At the r2SCAN meta-GGA level, Co4NbNTe4 (I4/m) shows a net magnetic moment μ of 0.00 μB per atom.
According to HSE06 + spin-orbit coupling, positive charge carriers (holes) in calcium fluoride (CaF2) (Fm-3m) has a Seebeck coefficient (1e+18 cm⁻³ doping, 600 K) of 847 μV/K, a Seebeck coefficient (1e+19 cm⁻³ doping, 600 K) of 649 μV/K, a Seebeck coefficient (1e+20 cm⁻³ doping, 600 K) of 452 μV/K and a Seebeck coefficient (1e+21 cm⁻³ doping, 600 K) of 259 μV/K.
According to r2SCAN meta-GGA, In2AlNAs2 (Cm) has an average of the 4 shortest interatomic distances from the N site of 2.155 Å.
At the r2SCAN meta-GGA level, LiRaYS3 (Cmcm) (at 300 K) shows a phonon frequency below which 50% of the heat is carried for a grain size of 100 nm of 77 cm^-1 and a phonon frequency below which 90% of the heat is carried for a grain size of 100 nm of 192 cm^-1.
At the r2SCAN meta-GGA level, La4Ge3S12 (R3c) shows a Pugh's ratio B/G of 2.55, a P-wave velocity VP of 4.33 km/s, a transverse elastic wave velocity vt of 2.20 km/s, an average sound velocity of 2.46 km/s, a θD of 255 K and a κL,min of 0.59 W/mK.
According to revPBE+D3, lead fluoride (PbF2) (Fm-3m) (remark: without LO-TO splitting) has a highest-frequency Γ mode without LO–TO splitting of 242 cm^-1. In experiments on PbF2 (Fm-3m), the highest zone-centre phonon is 257 cm⁻¹ (300 K, Raman scattering).
According to r2SCAN meta-GGA, Sr3Ga3Al2 (Cmcm) has a rigidity modulus of 32.5 GPa, a tensile modulus of 77.8 GPa, a Poisson's ratio of 0.20, a ρ of 4.25 g/cm3, a bulk modulus (K) of 42.6 GPa and a universal anisotropy index A^U of 0.26.
At the r2SCAN meta-GGA level, Ba2LuReO6 (Fm-3m) shows a bare intraband plasma frequency ħω_p of 1.71 eV, a lowest plasmon energy ħω_pl of 0.92 eV, an extent of the optically clear region above the plasmon energy of 0.32 eV, a solar absorptance of an opaque sample of 78 %, a daylight transmittance of a 10 nm film of 97 % and an average interband ε₂ between 800 and 2500 nm of 2.4.
According to r²SCAN+rVV10, amorphous Si19.8Al16.2O64 (remark: a learned potential made the glass) has a mass density of 2.572 g/cm3, a tensile modulus of 87.500 GPa, a mean coordination of the cations of 4.164, a mean bond length of 1.701 Å and a formation energy of -3.027 eV per atom.
According to r2SCAN meta-GGA, Rb2CAs2 (C2/m) has an ε(0) of 6.8.
According to HSE06+BSE, carbonyl sulfide (COS) (R3m) has a binding energy of the lowest zero-momentum exciton of 4.381 eV and an energy of the first bright exciton of 4.830 eV.
At the r2SCAN meta-GGA level, Ruddlesden-Popper Sr2HfO4 shows a ρ of 6.51 g/cm3, an energy relative to competing phases of 25 meV per atom and a cohesive energy of 6.48 eV per atom.
At the r2SCAN meta-GGA level, trigonal K1.5Na0.5CrO4 shows an effective hole mass parallel to the ab plane of 4.7 m_0 and a c-axis hole effective mass of 8.1 m_0.
At the r2SCAN meta-GGA level, TlIr(SO4)2 (P-3) shows a calculated smallest same-k valence-to-conduction gap with SOC of 2.74 eV.
According to r²SCAN + spin-orbit coupling, FeNi6Pd2 (C2/m) has a μ₀M_spin of 0.91 T.
At the r2SCAN meta-GGA level, Li8NpS6 (R-3) shows an E_hull of 0.0 meV per atom, a cohesive energy of 3.91 eV per atom, a ρ of 3.10 g/cm3 and a ΔHf (incl. SOC) of -1.593 eV per atom.
According to r2SCAN meta-GGA, PdTeSe2 (P2/c) has a cell volume per atom of 24.4 Å^3/atom.
At the r2SCAN meta-GGA level, BaLaAgSi3 (Fmmm) shows a nearest-neighbour spacing d(Si–Si) of 2.34 Å, a distance between the nearest silver and silicon atoms of 2.52 Å, a distance between the nearest lanthanum and silicon atoms of 3.23 Å and a distance between the nearest barium and silver atoms of 3.39 Å.
At the r2SCAN meta-GGA level, Lu2GeO5 (P21/c) shows a B0 of 134 GPa.
According to r²SCAN+rVV10, B2 barium sulfide (remark: has imaginary modes) has a frequency of the most unstable phonon mode of -15 cm^-1, a maximum phonon frequency of 256 cm^-1 and an ωLO,max at Γ of 256 cm^-1. In the lab, BaS (NaCl type, Fm-3m) shows a zone-centre LO phonon of 230 cm⁻¹.
According to DFT (PBEsol), Y3Co2Ge3 (Cmcm) has a rigidity modulus of 55 GPa and a tensile modulus of 140 GPa.
According to r2SCAN meta-GGA, ZrCd3 (Pm-3m) has a N(E) within ~0.2 eV of EF of 0.778 states/eV per atom and a Fermi-surface average of vF of 4.116 10⁵ m/s.
At the r²SCAN+U level, RbKMnF6 (F-43m) shows a Mn magnetic moment of 2.50 μ_B.
At the DFT (PBEsol) level, Sr6AlFeO2 (Fm-3m) (remark: without LO-TO splitting) shows a highest-frequency Γ mode without LO–TO splitting of 301 cm^-1.
At the r2SCAN meta-GGA level, AcP3O9 (C2221) shows a cell volume per atom of 14.8 Å^3/atom.
According to PBEsol+D3(BJ), alpha-oxygen (O) has a net magnetic moment μ of 1.00 μB per atom.
At the r²SCAN+rVV10 shifted to the HSE06 gap level, boron tribromide (BBr3) (P63/m) shows a refractive index for 589 nm light polarised normal to the c axis of 1.92 and a c-axis refractive index at 589 nm of 1.64.
At the r2SCAN meta-GGA level, Mg2Ag5Au (Pbam) shows a density of states at the Fermi level with spin-orbit coupling of 0.30 per eV per atom.
At the r2SCAN meta-GGA level, Y3Au3Sb4 (I-43d) shows an E_hull of 0.0 meV per atom, a cohesive energy of 4.21 eV per atom, a ρ of 9.18 g/cm3 and a ΔHf (incl. SOC) of -0.949 eV per atom. As measured, it has a density of 9.35 g/cm³ (directly measured density).
According to r2SCAN meta-GGA, Zr6Al7 (R-3m) has a nearest-neighbour spacing d(Zr–Zr) of 2.63 Å, a nearest-neighbour spacing d(Al–Al) of 2.65 Å and a distance between the nearest zirconium and aluminum atoms of 3.01 Å.
According to r²SCAN+rVV10 with HSE06 band edges, the 2D heterostructure MoTeSe/MoxW1−xS2 (x = 0.75) (remark: this method failed a lab check: barrier for holes) has a valence band lineup (bottom layer measured from the top layer) of -0.389 eV.
According to r2SCAN meta-GGA, IrPdSi (F-43m) (remark: without LO-TO splitting) has a highest-frequency Γ mode without LO–TO splitting of 363 cm^-1.